DFT results

SrCaMg2Zn2Ge4 (C222), -1% uniaxial strain along [001] by PET-OMAD-S (machine-learned potential) => cell volume per atom 20.6 Å³ per atom
AuSr₄Zn (P4/mmm, No. 123) by LDA => cell volume per atom 34.6 Å³ per atom
RuTi₃Zn₄ (P4/mmm, No. 123) by r²SCAN+D3(BJ)-ATM => cell volume per atom 14.8 Å³ per atom
NaInO₂ (sodium indate) (R3m, No. 160) by MACE-MPA-0 (machine-learned potential) => cell volume per atom 13.2 Å³ per atom
Cu2SnTe3 (Imm2), +2% biaxial strain in the (010) plane by r2SCAN => cell volume per atom 29.5 Å³ per atom
AuInO₂ (R-3m, No. 166) by PBEsol => cell volume per atom 14.7 Å³ per atom
BeZnS2 (P3m1), -1% uniaxial strain along [1-100] by PBEsol => cell volume per atom 16.6 Å³ per atom
KIO3 (P63) by vdW-DF3-opt2 => cell volume per atom 21.3 Å³ per atom; vs measured: KIO3 (P1): volume 17.76 Å³/atom (diffraction)